- ZnHgSe2 (No. 26), on the lattice of HgCdSe2: B3PW91 theoretical energy gap 0.88 eV
- GeSiC2 (No. 160): hybrid DFT (HSE06) theoretical energy gap 2.26 eV
- C2BrNO (No. 2), on the lattice of C2ClNO: GW (G₀W₀@r2SCAN) theoretical energy gap 5.75 eV
- V2O5 (No. 99): hybrid DFT (HSE06) theoretical energy gap 2.48 eV; vs observed: V2O5 (orthorhombic layered (Pmmn)): optical gap 2.24 eV (optical transmission)
- Y4Ca3Te8 (No. 12): hybrid DFT (HSE06) theoretical energy gap 0.00 eV
- Sn2Au (No. 58), +4.5% biaxial strain in the (010) plane, other dimensions held: rev-vdW-DF2 theoretical energy gap 0.00 eV; vs observed: unstrained Sn2Au (Pbca): band gap 0 eV (a metal, no gap)
- Mo2V4N3 (No. 5): DFT-PBEsol theoretical energy gap 0.00 eV
- FeBa3Sb2O6 (No. 164): SCAN theoretical energy gap 0.00 eV
- NpCeSbN2 (No. 107): DFT (r2SCAN) theoretical energy gap 0.00 eV
- CoTlAgCl4 (No. 82), spins parallel: DFT-PBEsol (remark: doubtful) theoretical energy gap 0.67 eV
- BiLi2NaI6 (No. 146): DFT-PBEsol theoretical energy gap 2.61 eV
- Cd4Mg11Tl2Te16 (No. 8): DFT (r2SCAN) theoretical energy gap 1.95 eV